| Crystal | Space group | Case | Method | Remark | Result | measured |
|---|---|---|---|---|---|---|
| PtAc2RaO5 | P4/mbm, tetragonal | T = 300 K | r²SCAN | - | Λ_median of heat-carrying phonons 6.4 nm; median speed of heat-carrying phonons 2.0 km/s; median heat-carrier lifetime 5.2 ps | - |
| Si36.36O45.45N18.18 glass | - | Sb_Si, site-to-site average | HSE | this method failed its lab check in oxides; a learned potential made the glass; HSE06 spreads holes too much in silica | (0/+1) defect level above the top of the valence band 1.52 eV; donor ionization energy (0/+1) 3.94 eV; acceptor ionization energy (−1/0) 1.93 eV; (−1/0) defect level below the bottom of the conduction band 3.52 eV; (−1/+1) defect level above the top of the valence band 1.73 eV; (−1/+1) defect level below the bottom of the conduction band 3.73 eV | - |
| GaSiF5 | Immm, orthorhombic | - | r²SCAN | - | electron DOS mass mde 6.9 m₀; effective density of states in the conduction band at room temperature 4.6e+20 cm⁻³; energy of the next conduction band above the lowest one 2.47 eV; hole effective mass 2.4 m₀; hole density-of-states effective mass 9.2 m₀; valence band effective density of states Nv at room temperature 7e+20 cm⁻³ | - |
| LuRbSe2 | R-3m, rhombohedral | nonmagnetic calculation | r²SCAN | - | cell volume per atom 29.6 A^3/atom | LuRbSe2 (R-3m): volume = 29.06 Å³/atom (153 K, diffraction) |